1. LaGdS3 (Pnma): DFT-r2SCAN net moment 0.00 μB per atom
2. chalcopyrite CdSiAs2 (I-42d), As monovacancy: r2SCAN with HSE06 band edges zero phonon line (electron capture at charge 0) 0.95 eV, relaxation energy (electron capture at charge 0) 0.16 eV, mean phonon energy (electron capture at charge 0) 31 meV, lower bound on the Huang Rhys factor (electron capture at charge 0) 5.1, classical barrier to nonradiative capture (electron capture at charge 0) 0.97 eV, emission peak if radiative (electron capture at charge 0) 0.79 eV
3. Cd2SiO4 (Fddd): DFT-r2SCAN gap slope with pressure 28.1 meV/GPa, calculated gap slope with log volume -3.46 eV, calculated least direct gap slope with log volume -3.64 eV, hydrostatic bulk modulus 123 GPa [experiment: bulk modulus 119.2 GPa (single crystal, 298 K, single-crystal X-ray diffraction in a diamond-anvil cell to 9.51 GPa)]
4. Sn4SSeTe2 (R-3m): DFT-PBEsol volume 27.8 Å³ per atom
5. LaRh5SnP2 (P4/mmm): DFT-r2SCAN mean Bader basin volume (La) 22.0 Å³, mean Bader basin volume (Rh) 19.3 Å³, mean Bader basin volume (Sn) 16.8 Å³, mean Bader basin volume (P) 15.0 Å³
6. CaMn2SnO6 (R3), absolute temperature 300 K: r2SCAN+U lattice thermal conductivity (a) 8.2 W/(m K), lattice thermal conductivity (b) 8.2 W/(m K), lattice thermal conductivity (c) 5.9 W/(m K)
7. Ta4Mo3 (I4/mmm), uniaxially strained by +1% along [100]: revTPSS volume 16.7 Å³ per atom
8. cubic BaZrO3 (Pm-3m), electrons: r2SCAN + spin-orbit coupling Seebeck coefficient at 300 K (doping 1e+18 per cm³) -522 μV/K, Seebeck coefficient at 300 K (doping 1e+19 per cm³) -328 μV/K, Seebeck coefficient at 300 K (doping 1e+20 per cm³) -157 μV/K, Seebeck coefficient at 300 K (doping 1e+21 per cm³) -50 μV/K
9. BaIn7 (P4/mmm): DFT-r2SCAN mean Bader charge (Ba) 1.29 e, mean Bader charge (In) -0.18 e
10. ThPu2C2 (R-3m): DFT-r2SCAN plasma frequency 1.29 eV, rms Fermi velocity 0.94 ×10⁵ m/s, resistivity times mean free path 31.9 ×10⁻¹⁶ Ω m², lowest plasma frequency 0.26 eV, highest plasma frequency 1.57 eV, resistivity times mean free path along best axis 21.8 ×10⁻¹⁶ Ω m²
11. Sr3Pt8Ge (R3m): DFT-r2SCAN colour CIELAB (L*) 78, colour CIELAB (a*) 0.00, colour CIELAB (b*) 1, colour CIELAB (C*) 1
12. Ag2Sc2S3Se (C2): DFT-PBEsol lowest optical phonon at the zone centre (negative if imaginary) 15.45 cm⁻¹, mean electronic relative permittivity 7.162, long-wavelength refractive index (mean over directions) 2.676
13. defect chalcopyrite HgGa2Se4 (I-4): r2SCAN+rVV10 energy of formation -0.60 eV per atom
14. double perovskite Ba2MgTeO6: DFT-HSE06 electronic permittivity 3.61, refractive index 1.90, birefringence 0.000, reflectance below the gap 0.096, electronic polarisability 15.0 Å³ per formula unit
15. Y2CSb (P63/mmc): DFT-r2SCAN interband ε2 (0.5 eV) 17, interband ε2 (0.75 eV) 15, interband ε2 (1 eV) 9.3, interband ε2 (1.25 eV) 14, interband ε2 (1.5 eV) 15, interband ε2 (2 eV) 12
16. Ba2Al3O6F (P-1): DFT-r2SCAN distance to the next valence band 0.04 eV
17. CuCoSnS4 (Imma): DFT-r2SCAN rms displacement along one axis at 298 K (Cu) 0.104 Å, rms displacement along one axis at 298 K (Co) 0.066 Å, rms displacement along one axis at 298 K (Sn) 0.078 Å, rms displacement along one axis at 298 K (S) 0.076 Å
18. melt-quenched amorphous Al0.48Zr0.31La0.21O1.655: r2SCAN+rVV10 (remark: a learned potential made the glass; this method failed its lab check; its conductivities tend to be low) Allen-Feldman thermal conductivity (100 K) 0.416 W/(m K), Allen-Feldman thermal conductivity (150 K) 0.601 W/(m K), Allen-Feldman thermal conductivity (200 K) 0.739 W/(m K), Allen-Feldman thermal conductivity (250 K) 0.840 W/(m K), Allen-Feldman thermal conductivity (400 K) 1.00 W/(m K), Allen-Feldman thermal conductivity (500 K) 1.06 W/(m K)
19. Mo3Ru2Cu (P4/mmm): HSE12 density of states within about 0.2 eV of the Fermi level 0.715 states/eV per atom
20. Hf2ZrInN (P4/mmm): DFT-r2SCAN states at Fermi level with spin-orbit coupling 0.44 per eV per atom
21. SmPtGe2 (Immm), (001) surface: DFT-r2SCAN work function 2.62 eV
22. TmNi2Al3 (P6/mmm), (10-10) face, top layer half a plane of Al, then Ni: DFT-r2SCAN work function 4.38 eV
23. Ca2Ag3Au (R-3m): DFT-HSE06 calculated band gap 0.00 eV
24. CaYRh2In4 (Amm2): DFT-r2SCAN bulk modulus 85 GPa
25. PmDyO2Se (P21/m): DFT-r2SCAN distance to the next valence band 0.10 eV
26. MgZr2O5 (Cmcm), p-type carriers: HSE06 + spin-orbit coupling Seebeck coefficient at 300 K (doping 1e+18 per cm³) 668 μV/K, Seebeck coefficient at 300 K (doping 1e+19 per cm³) 470 μV/K, Seebeck coefficient at 300 K (doping 1e+20 per cm³) 275 μV/K, Seebeck coefficient at 300 K (doping 1e+21 per cm³) 109 μV/K
27. MgNbN2 (R-3m): r2SCAN+DMFT at 600 K with no U on the anions, paramagnetic, from the conductivity under 0.5 eV plasma energy of the conductivity under 0.5 eV by DMFT 4.83 eV
28. Zr2N (P42/mnm): DFT-r2SCAN volume 16.1 Å³ per atom
29. CsRbFeH4 (I-4m2): DFT-PBEsol net moment 0.29 μB per atom
30. Y2BiNiO6 (Fmmm): r2SCAN+U+rVV10 volume 12.7 Å³ per atom
31. Y3Rh2In4 (P-6): DFT-r2SCAN bulk modulus 89 GPa
32. Cr4Al13Si4 (F-43m): DFT-r2SCAN shear modulus 80.5 GPa, Young's modulus 198 GPa, Poisson ratio 0.23, density 3.50 g/cm³, hydrostatic bulk modulus 121 GPa, universal anisotropy index 0.06 [experiment: density 3.405 g/cm³ (α-(AlCrSi), cubic)]